First-principles data

## CsCuCl3 (P6122)
r²SCAN+rVV10 results
volume: 26.4 Å³ per atom
measured: volume = 26.94 Å³/atom (diffraction)

## BaSr₂Mg₂ (Cmcm, orthorhombic)
r2SCAN meta-GGA results
volume: 42.9 Å³ per atom

## AsSeCl (P3m1, trigonal), biaxially strained by -1.5% in the (0001) plane
r²SCAN+D3(BJ) results
volume: 23.5 Å³ per atom

## Y₂CSe (P6₃/mmc, hexagonal)
r2SCAN meta-GGA results
volume: 20.3 Å³ per atom

## TaNb₂VTe₈ (R3m, rhombohedral)
r2SCAN meta-GGA results
volume: 28.7 Å³ per atom

## Sr2CrNbO6 (C2/m), at 6 GPa
HSE06 hybrid DFT results
remark: not the ground state
volume: 11.8 Å³ per atom

## C11H9N5O (P21)
r²SCAN+rVV10 results
volume: 9.4 Å³ per atom

## Al₃Si₂As₃ (Pmn2₁, orthorhombic)
r2SCAN meta-GGA results
volume: 22.2 Å³ per atom